CsRbOsO2F4 [Cm], +3% biaxial strain in the (001) plane | r2SCAN meta-GGA | volume: 18 Å³ per atom
Eu1 Ge1 Li2 S4 [No. 121] | r2SCAN meta-GGA | volume: 21 Å³ per atom
lanthanum silver silicide La₂AgSi₃ [No. 187] | DFT-LDA | volume: 21 Å³ per atom
B2 NiGa [Pm-3m] | r²SCAN+D4 | volume: 12 Å³ per atom; vs observed: volume 12.02 Å³/atom (diffraction)
zirconium nickel silicide Zr₄NiSi₄ [No. 12] | r2SCAN meta-GGA | volume: 17 Å³ per atom
CrB-type ZrSi, +2.4% uniaxial strain along [010] | HISS | volume: 18 Å³ per atom; vs observed: unstrained ZrSi (Cmcm): volume 17.49 Å³/atom (diffraction)
Au-In compound Au₆In₅ [No. 65] | r2SCAN meta-GGA | volume: 21 Å³ per atom
rubidium vanadium oxide RbV₄O₁₀ [No. 63] | r2SCAN meta-GGA | volume: 14 Å³ per atom
HgInGa4Se8 [P-42m] | r2SCAN meta-GGA | volume: 27 Å³ per atom
Pt-Mn compound Pt₃Mn₄ [No. 146] | HSE12s (remark: not the ground state; doubtful) | volume: 17 Å³ per atom
C₆H₁₆ClN [No. 159], at 0.5 GPa | rVV10 | volume: 8 Å³ per atom; vs observed: C6H16ClN (P31c) at ambient pressure: volume 8.60 Å³/atom (120 K, diffraction)
C1 Ge2 Sn3 [No. 119], -2% uniaxial strain along [001] | DFT-LDA | volume: 23 Å³ per atom
Gd2Mo3O12 [Pba2] | r2SCAN meta-GGA | volume: 17 Å³ per atom; vs observed: volume 17.03 Å³/atom (diffraction)
CaSbO3 [P21/c] | r2SCAN meta-GGA | volume: 13 Å³ per atom
Al-Zn compound AlZn [No. 141] | PET-OMAD-S (machine-learned potential) | volume: 15 Å³ per atom
ordered Zr₀.₅Ti₀.₅S₃ [No. 6] | r²SCAN+rVV10 | volume: 20 Å³ per atom
NiAs-type VS, at 10 GPa | SevenNet-l3i5 (machine-learned potential) | volume: 13 Å³ per atom; vs observed: VS (P63/mmc) at ambient pressure: volume 14.21 Å³/atom (diffraction)
C1 Hf2 N1 [No. 194] | BEEF-vdW | volume: 12 Å³ per atom
scandium zirconium oxide Sc₄ZrO [No. 15] | r2SCAN meta-GGA | volume: 20 Å³ per atom
zinc-blende BP, +1% uniaxial strain along [110] | r2SCAN meta-GGA | volume: 12 Å³ per atom; vs observed: unstrained BP (F-43m): volume 11.77 Å³/atom (diffraction)
calcium cobalt aluminum germanide Ca₂CoAl₄Ge₂ [No. 139] | r2SCAN meta-GGA | volume: 19 Å³ per atom
Co-Pd-Sn compound CoPd₃Sn₄ [No. 164] | r2SCAN meta-GGA | volume: 19 Å³ per atom
MgLiCuSiSTe3 [P1] | DFT-LDA | volume: 25 Å³ per atom
NbₓGd₁₋ₓB₂ (x = 0.25) [No. 191], disordered solid solution | r2SCAN meta-GGA | volume: 12 Å³ per atom